DFT results

According to r2SCAN with HSE06 band edges, a missing sulfur atom in BaSF (space group C2/m) (in the growth regime where the defect forms most readily) has a ΔE_f(q = 0) with the Fermi energy at the VBM of 0.76 eV.
According to r2SCAN, LaCuZnGe₂ (space group I-4m2) has an absorptive part of the interband relative permittivity at 3 eV of 16 and an absorptive part of the interband relative permittivity at 5 eV of 9.6.
According to PET-OMat-S (machine-learned potential), V3Fe4 (space group I4/mmm) (-2% biaxial strain in the (001) plane) has a strain energy per atom of 8.852 meV atom⁻¹ and a mean in-plane stress σ_∥ (positive = tensile) of -5.721 GPa.
According to r2SCAN, LaSc₅In₆ (space group Immm) has a volume-specific absorption cross-section σ_abs/V of a small sphere in H₂O (400–700 nm) of 16 μm²/μm³ and a volume-specific absorption cross-section σ_abs/V of a small sphere in H₂O (700–1350 nm) of 4.3 μm²/μm³.
At the r2SCAN level, LiCdBO3 (space group P-1) (at 600 K) shows a percentage ratio of third-order to harmonic forces under classical thermal sampling of 22, a Γ_4ph as a percentage of Γ_total for heat-carrying phonons of 21 and a coherence contribution to lattice thermal conductivity in percent of 15.
At the HSE06 level, CuAsP (space group P2₁/c) shows an optical dielectric constant of 13.2, a refractive index n of 3.64, a Δn of 0.111, a reflectivity below the band gap of 0.323 and an electronic dipole polarizability of 10.2 Å³ per formula unit.
At the r2SCAN+rVV10 level, FeBO₃(0001) grown on VS₄(11-1) shows a work of separation (WoS) of 0.553 J m-2, a shortest interatomic distance across the interface of 2.62 angstrom and an interface dipole (ID) of 1.10 eV.
At the r2SCAN level, Sc₃IrGaAl₂Ge₂ (space group Amm2) shows a rigidity modulus of 80.9 GPa, an elastic modulus of 197 GPa, a Poisson coefficient of 0.21, a ρ of 6.33 g/cm^3, a bulk modulus (K) of 114 GPa and a universal elastic anisotropy index of 0.15.
At the PBEsol level, V2H (space group C222) shows a lowest optical-branch frequency at the BZ center (negative for an imaginary mode) of 207.8 cm-1, a dimensionless electron–phonon coupling λ_el-ph of 0.444 and an electron mean free path at 300 K of 5.611 nm.
According to PBEsol, Si₃Cr₂C₂N₃ (space group R3m) (at a pressure of 16 GPa) has a magnetization M of 0.04 Bohr magnetons per atom.
At the HSE06 level, BaYAgTe3 (space group Cmcm) shows a computed direct gap E_g^dir of 1.68 eV and a computed band gap in the presence of spin-orbit coupling of 1.09 eV.
At the r2SCAN level, Sc₂InC MAX phase shows a mean Bader effective charge Q_B of Sc of 1.64 e, a mean Bader effective charge Q_B of In of -1.04 e and a mean Bader effective charge Q_B of C of -2.24 e.
At the r2SCAN level, Ta2Cr2C3 (space group R-3m) shows a second-largest principal plasma energy ħω_p as a fraction of the largest of 1, a fraction of incident solar radiation absorbed by a flat surface of 40 %, a light transmittance τ_v of a layer of thickness 200 nm under daylight illumination of 0.00 %, a Q_LSP (−ε′/ε″) at 555 nm of 0.29, a reflectance (555 nm) of 61 % and a difference in %R between polarizations (λ = 555 nm) of 1 points.
According to HSE06+SOC, holes in the valence band of Zr(HPO₃)₂ (zirconium phosphite) (space group P-3) has a Seebeck coefficient (1e+18 cm⁻³ doping, 300 K) of 666 μV K⁻¹, a Seebeck coefficient (1e+19 cm⁻³ doping, 300 K) of 468 μV K⁻¹, a Seebeck coefficient (1e+20 cm⁻³ doping, 300 K) of 271 μV K⁻¹ and a Seebeck coefficient (1e+21 cm⁻³ doping, 300 K) of 91 μV K⁻¹.
According to r2SCAN, ScPt (space group Cmcm) has a V_zz(Sc) of 0.42 ×10²¹ V/m², a η_Q(Sc) of 0.85, an absolute value of the nuclear quadrupole coupling constant of scandium of 2.24 MHz and a frequency of the uppermost Sc NQR line of 0.444 MHz.
At the r2SCAN+rVV10 level, Mg₂Ga₂SeS₄ (space group P-3m1) (evaluated at temperature T = 600 K) shows a κ_L of 4.3 W/(m K), an isotope-pure lattice thermal conductivity (LTC) of 4.4 W/(m K), a κ_lat (grain size 100 nm) of 3.3 W/(m K), a thermal diffusivity due to phonons of 2.2 mm²/s, a volumetric heat capacity at constant volume of 1.96 MJ/(m³ K) and an anharmonic phonon linewidth as a percentage of phonon frequency (weighted by heat capacity) of 3.6.
According to r2SCAN, Rb₃Ru₂O₈ (space group R-3m) has a shortest Ru–O distance of 1.74 angstrom and a shortest Rb–O distance of 2.84 angstrom.
According to PBEsol, Ba₆PtAg (space group Amm2) (fixed Ca₆PtAg cell) has a lowest optical-branch frequency at the BZ center (negative for an imaginary mode) of 31.06 cm-1.
At the r2SCAN level, LiNbO3-type zinc metagermanate shows a highest longitudinal piezoelectric constant e of 1.99 C/m2, an effective d_33 along the optimum direction of 6.4 pC/N, a maximum piezoelectric strain constant in shear of 5.6 pC/N, an absolute value of the hydrostatic piezoelectric modulus d_h of 5.0 pC/N, a longitudinal piezoelectric g constant maximised over direction of 26.1 mV m/N and a highest thickness coupling coefficient k_t² of 4.8 %.
According to r2SCAN+SOC, Ag2BiScSe4 (space group P2/m) (remark: The undoped crystal's own electrons and holes change the coefficient by 10 μV/K or more up to 10¹⁸ per cm³ at 600 K and up to 10¹⁹ at 900 K, and the second set's often at heavier doping and lower temperature too. Those values hang on the gap, and on giving electrons and holes the same relaxation time. r2SCAN usually makes a gap too narrow. HSE06 gives these bands a gap of 0.70 eV) has an electrical conductivity divided by relaxation time (undoped, third-best conducting axis, 300 K) of 7.2e-05 ×10¹⁸ per Ω m s, an electrical conductivity divided by relaxation time (undoped, third-best conducting axis, 600 K) of 0.028 ×10¹⁸ per Ω m s and an electrical conductivity divided by relaxation time (undoped, third-best conducting axis, 900 K) of 0.31 ×10¹⁸ per Ω m s.
At the HSE06 level, KTlCu₂Br₃Cl (space group P1) shows a reciprocal of the direction-averaged inverse hole effective mass of 1.460 m_e and a maximum zone-centre vibrational frequency of the computational cell of 359.4 cm-1.
At the r2SCAN level, spinel AgIn₅S₈ (evaluated at temperature T = 300 K) shows a κ_L of 2.3 W/(m K), an isotope-pure lattice thermal conductivity (LTC) of 2.3 W/(m K), a κ_lat (grain size 100 nm) of 1.3 W/(m K), a thermal diffusivity due to phonons of 1.4 mm²/s, a volumetric heat capacity at constant volume of 1.66 MJ/(m³ K) and an anharmonic phonon linewidth as a percentage of phonon frequency (weighted by heat capacity) of 3.1. As measured, AgIn5S8 (alloy, Fd-3m) has a thermal conductivity of 2.6 W/(m K) (300 K, absolute steady-state method).
According to r2SCAN, ordered W₀.₂₅Mo₀.₇₅N (space group C2/m) ([001] axis strained by +2%, remaining dimensions unchanged) has an electronic density of states near the Fermi level (within about 0.2 eV) of 0.409 states/eV per atom, a strain energy per atom of 6.725 meV atom⁻¹ and a uniaxial stress (tension positive) of 10.91 GPa.
According to r2SCAN+U, Co₃Cr₃Sb₂O₁₆ (space group P1) has a distance to the convex hull of 167 meV atom⁻¹, a ρ of 5.37 g/cm^3 and an E_form (SOC) of -1.497 eV per atom.